DFT results

| crystal | space group | theory | result | experiment |
|---|---|---|---|---|
| lutetium phosphate (LuPO4) | I41/a | DFT (PBEsol) | atomic volume 10.4 Å3/atom | LuPO4 (I41/amd): volume 11.44 Å³/atom (298 K, diffraction) |
| K2SrUCl8 | P2/m | r²SCAN+U shifted to the HSE06 gap | photon energy at which the direct absorption coefficient reaches 1 μm⁻¹ 3.98 eV; computed E_onset − E_g 0.80 eV; photon energy at which the direct absorption coefficient reaches 10 μm⁻¹ 5.16 eV; 589 nm absorption coefficient due to k-conserving transitions 0.00 per μm; ideal solar cell efficiency for a 0.5 μm thick absorber with direct absorption only 0.3 % | - |
| NaNdP2S6 | P-1 | r2SCAN meta-GGA | principal component of the electric field gradient at the sodium site 0.73 ×10²¹ V/m²; Na quadrupolar asymmetry parameter η_Q 0.94; size of the Na NMR quadrupolar coupling C_Q 1.84 MHz; highest-frequency Na NQR line 1.05 MHz | - |
| ordered InAs0.5Sb0.5 | Pmn21 | PET-MAD-S 1.6 (machine-learned potential) | atomic volume 31.5 Å3/atom | - |